DFT results

r2SCAN run on Pb₃MgS₄ (R-3m) finished: volume per atom = 24.3 Å^3/atom
r2SCAN+U run on MnSr₂Si₂O₇ melilite finished: volume per atom = 14.2 Å^3/atom [experimental value: volume 14.21 Å³/atom (293 K, diffraction)]
PBEsol run on Zn₂BeTe₃ (P3m1) finished: volume per atom = 25.9 Å^3/atom
r2SCAN+rVV10 run on Ni (Fm-3m), no spin finished: volume per atom = 10.3 Å^3/atom [experimental value: Ni (Fm-3m): volume 10.94 Å³/atom (diffraction)]
HSE06 run on CaK₂H₃F (Immm), (001)-plane biaxial strain: -1% finished: volume per atom = 19.3 Å^3/atom
r2SCAN run on CdMgSi₂As₄ (I-4), -2.4% [110] uniaxial strain finished: volume per atom = 23.4 Å^3/atom
SevenNet-l3i5 (machine-learned potential) run on CdO (Fm-3m), +1.6% biaxial strain in the (001) plane finished: volume per atom = 13.9 Å^3/atom [experimental value: unstrained CdO (Fm-3m): volume 12.94 Å³/atom (diffraction)]
PBEsol run on Ag2HgSnS2Se2 (P1) finished: volume per atom = 25.6 Å^3/atom
r2SCAN run on SrCoIO6 (P312) finished: volume per atom = 13.2 Å^3/atom
r2SCAN+U run on VAmLiF₆ (P-31c) finished: volume per atom = 13.4 Å^3/atom
PET-OMat-S (machine-learned potential) run on NbCo (P4/mmm) finished: volume per atom = 14.2 Å^3/atom
r2SCAN run on InSbTe₂ (R-3m) finished: volume per atom = 32.1 Å^3/atom